| Crystal | Space group | System | Functional | Remark | Result | experiment |
|---|---|---|---|---|---|---|
| Rb$_2$NaUS$_4$ | P2/m | - | r2SCAN+rVV10 | - | energy above hull 16 meV/atom; cohesive energy 4.22 eV/atom; density 4.25 g/cm³; formation energy with spin-orbit coupling -1.591 eV/atom | - |
| CaCu5-type ThNi$_5$ | - | - | DFT-r2SCAN | - | mean energy of a set of vacancies 1.38 eV | - |
| InF$_2$(111) surface | C2/c | terminated by F over F and F, from the bulk band edges | DFT-r2SCAN | - | surface electron affinity 4.21 eV | - |
| TlGdTi2O6 | Pmc21 | - | DFT-r2SCAN | - | calculated band gap 1.46 eV | - |
| AlBAs$_2$ | P$\bar{4}$m2 | (001) biaxial strain, ε$_∥$ = +1.5%, ε$_⊥$ = 0 | PBEsol+D3(BJ) | - | calculated smallest direct gap 0.382 eV | - |
| LaHfSbO$_6$ | P312 | - | DFT-r2SCAN | - | largest longitudinal e 0.14 C/m²; largest longitudinal d 1.5 pC/N; largest shear d 3.7 pC/N; size of hydrostatic d 0.0 pC/N; largest longitudinal g 9.8 mV m/N; largest thickness coupling k2 0.1 % | - |
| body-centered cubic Mo | - | - | revPBE+D3 | - | net magnetic moment 0.00 μB per atom | - |
| ordered LiTa$_{0.5}$Nb$_{0.5}$O$_3$ | R3 | H interstitial (H$_{\mathrm{i}}$) | r2SCAN with HSE06 band edges | - | emission width at 300 K (hole capture at charge 0) 0.68 eV | - |
| NbAu$_2$Zn | P4/mmm | - | DFT-r2SCAN | - | plasma frequency 7.09 eV; rms Fermi velocity 7.02 ×10⁵ m/s; resistivity times mean free path 7.54 ×10⁻¹⁶ Ω m²; lowest plasma frequency 5.55 eV; highest plasma frequency 7.75 eV; resistivity times mean free path along best axis 6.35 ×10⁻¹⁶ Ω m² | - |
| brannerite-type MgV2O6 | C2/m | interstitial O | DFT-HSE06 | - | transition level above valence band (+1/0) 1.55 eV; transition level below conduction band (+1/0) 2.61 eV; transition level above valence band (0/-2) 3.10 eV; transition level below conduction band (0/-2) 1.05 eV | - |
| Al$_3$PAsSb | Cm | at 0.5 GPa | PET-OMAD-S (machine-learned potential) | - | mean lattice thermal conductivity at 300 K 26.70 W/(m K); mean lattice thermal conductivity at 300 K with a single isotope of each element 27.05 W/(m K) | - |
| Tl$_3$Cu$_3$Ta$_2$S$_8$ | C2 | Cu vacancy (VCu), growth environment most conducive to this defect, lattice site 4c (0.13, 0.25, 0.68) | r2SCAN+rVV10 with HSE06 band edges | - | formation energy with Fermi level in mid gap 0.08 eV | - |
| elpasolite-type K$_2$LiFeF$_6$ | Fm$\bar{3}$m | - | r2SCAN+U | - | formation energy -3.00 eV per atom | - |
| Ba$_3$Ag$_4$Au$_4$ | Immm | - | DFT-r2SCAN | - | reflectance (450 nm) 42 %; reflectance (550 nm) 52 %; reflectance (633 nm) 56 %; reflectance (650 nm) 58 % | - |
| Rb$_2$FeTe$_3$O$_{12}$ | R$\bar{3}$m | - | DFT-r2SCAN | - | mean electron effective mass 1.70 electron masses | - |
| GePS | Pnna | - | r2SCAN+rVV10 | - | electron mass within layers 1.1 m_e; electron density of states mass 1.6 m_e; effective density of conduction states at 300 K 5.2e+19 per cm³; distance to the next conduction band 0.22 eV; hole mass 0.77 m_e; hole mass within layers 0.85 m_e | - |
| IrSiS | P2$_1$/c | - | DFT-r2SCAN | - | rms displacement at 298 K (Ir, a) 0.052 Å; rms displacement at 298 K (Ir, b) 0.050 Å; rms displacement at 298 K (Ir, c) 0.052 Å; rms displacement at 298 K (Si, a) 0.062 Å; rms displacement at 298 K (Si, b) 0.059 Å; rms displacement at 298 K (Si, c) 0.059 Å | - |
| Li2O | Fm-3m | - | DFT-r2SCAN | - | shear modulus 76.0 GPa; Young's modulus 177 GPa; Poisson ratio 0.16; density 2.08 g/cm³; hydrostatic bulk modulus 87.2 GPa; universal anisotropy index 0.23 | Young's modulus = 140 GPa (ceramic), density = 2.013 g/cm³ (given as specific gravity), bulk modulus = 82 GPa (300 K, from elastic constants by inelastic neutron scattering) |
| Ni2PdNpO8 | Cmmm | - | r2SCAN+U | - | site moments (Ni) 1.50 μB; site moments (Pd) 0.17 μB; site moments (Np) 1.14 μB | - |
| K2Tl3GaBr6 | C2/m | - | r2SCAN with spin–orbit coupling | - | valence spin splitting 0.00 meV; valence spin splitting coefficient α 0.00 eV Å; conduction spin splitting 0.00 meV; conduction spin splitting coefficient α 0.00 eV Å | - |
| RuSbO4 | I41md, tetragonal | - | DFT-r2SCAN | - | gap slope with pressure 18.4 meV/GPa; calculated gap slope with log volume -4.16 eV; calculated least direct gap slope with log volume 0.28 eV; log moment slope with log volume 0.56; hydrostatic bulk modulus 226 GPa | - |
| Sr$_2$Ni$_4$InSn$_3$ | P$\bar{4}$m2 | - | DFT-r2SCAN | - | states at the Fermi level 0.64 per eV per atom | - |
| ZrPd$_4$In$_3$ | P4/mmm | - | DFT-r2SCAN | - | electrons per atom (filled shells, Zr 4d) 2.8; band centre from the Fermi level (filled shells, Zr 4d) -2.81 eV; electrons per atom (filled shells, Pd 4d) 9.3; band centre from the Fermi level (filled shells, Pd 4d) -3.44 eV; electrons per atom (filled shells, In 5s) 1.0; band centre from the Fermi level (filled shells, In 5s) -6.49 eV | - |
| La$_4$PtO$_8$ | Cmmm | at 1.5 GPa | DFT-HSE06 | - | calculated smallest direct gap 3.535 eV | - |
| Ti$_2$Be$_2$C$_3$(0001) surface | R$\bar{3}$m | - | DFT-r2SCAN | - | work function 3.88 eV | - |
| C$_9$H$_{11}$BO$_4$ | P$\bar{1}$ | - | r2SCAN+rVV10 | - | energy above hull 231 meV/atom; cohesive energy 4.94 eV/atom; density 1.52 g/cm³ | - |
| amorphous O$_{0.6667}$Zr$_{0.1667}$Si$_{0.1667}$ | - | O vacancy (VO), mean of the individual site values | DFT-HSE06 | this method missed its lab check; a learned potential made the glass; only 3 of 6 sites gave a value | vertical level above valence band (charge +2 to +1) 5.20 eV; vertical level below conduction band (charge +2 to +1) 0.28 eV; vertical level above valence band (charge +1 to 0) 5.11 eV; vertical level below conduction band (charge +1 to 0) 0.38 eV; vertical level above valence band (charge -2 to -1) 4.39 eV; vertical level below conduction band (charge -2 to -1) 1.26 eV | - |
| NiAl(110) on V-terminated V$_3$Si(001) | - | - | r2SCAN+rVV10 | - | work of separation 3.21 J/m²; work of adhesion (at most twice the metal's surface energy) 3.21 J/m²; spacing 1.71 Å | - |
| Ca3C3Cl2 | Cmcm | (010) surface, ending in half a plane of Cl over Cl | DFT-r2SCAN | - | tensile surface stress averaged over directions 0.2 N/m | - |
| CuGaGeS$_4$ | I$\bar{4}$ | electrons | HSE06 with spin–orbit coupling | - | highest power factor over relaxation time (with a coefficient of at least 100 microvolt per K, 600 K) 22 ×10¹⁰ W/(m K² s) | - |
| Nb$_3$Mo$_3$CuAl | R3 | substitutional Au impurity at the Cu site (AuCu), 1 in every 4 substituted | vdW-DF3-opt1 | - | density of states within about 0.4 eV of the Fermi level 1.073 states/eV per atom | - |
| Mg$_2$Ga$_2$O$_2$Se$_3$ | P$\bar{3}$m1 | - | r2SCAN+D3(BJ) | - | elastic constant C44 8.24 GPa | - |